Computed values

Ti6Pt7Ga16 in Fm-3m | DFT (r2SCAN) | colour CIELAB (L*): 80 | colour CIELAB (a*): 0.00 | colour CIELAB (b*): 4 | colour CIELAB (C*): 4
LiY2IrO6 in P21/c | hybrid DFT (HSE06) | calculated band gap: 1.53 eV
CaRu2O6 in P-31m, at a temperature of 600 K | DFT (r2SCAN) | median speed (heat carriers along the worst direction): 1.6 km/s | median lifetime (heat carriers along the worst direction): 5.4 ps
ordered Cd0.5Zn0.5Te in P3m1 | r²SCAN+rVV10 | formation energy: -0.50 eV/atom
Zr2AgB3 in P-3m1 | DFT (r2SCAN) | density: 7.04 g/cm³ | energy above competing phases: 44 meV/atom | cohesive energy: 6.24 eV/atom | states at Fermi level: 0.26 per eV per atom
CuCr2(P2O7)2 in P21/c | r²SCAN+U | electron density of states mass: 26 m_e | effective density of conduction states at 300 K: 3.3e+21 per cm³ | distance to the next conduction band of its spin: 0.00 eV | hole mass: 7.8 m_e | hole density of states mass: 12 m_e | effective density of valence states at 300 K: 9.9e+20 per cm³
K2GeF4 in Cmcm | r²SCAN shifted to the HSE06 gap | onset of direct absorption at 1 per μm: 3.52 eV | calculated onset above band gap: 0.15 eV | onset of direct absorption at 10 per μm: 3.52 eV | direct absorption at 589 nm: 0.00 per μm | efficiency of an ideal solar cell 0.5 μm thick by direct absorption: 1.2 %
SrAl3CmO7 in Cmm2 | hybrid DFT (HSE06) | calculated least direct gap: 5.63 eV | calculated band gap with spin-orbit coupling: 4.86 eV
TaMoSi2As2 in P4mm | MS-PBEl | formation energy: -0.36 eV/atom
rock-salt NaBr in Fm-3m | BEEF-vdW (remark: without LO-TO splitting) | highest zone-center phonon: 128 cm-1 [lab value: NaBr (Fm-3m): highest zone-centre phonon = 135 cm⁻¹ (film, far-infrared transmission)]
ordered Hf0.5Ti0.5O2 in I41/a | DFT (r2SCAN) | nearest neighbours (Ti–O): 1.85 Å | nearest neighbours (Hf–O): 2.13 Å
ScCoBN in P4/nmm | DFT (r2SCAN) | quadrupole coupling size (Co): 42.3 MHz | highest NQR line (Co): 9.06 MHz | field gradient Vzz (B): -0.83 ×10²¹ V/m² | field gradient's asymmetry (B): 0.00 | quadrupole coupling size (B): 0.813 MHz | highest NQR line (B): 0.407 MHz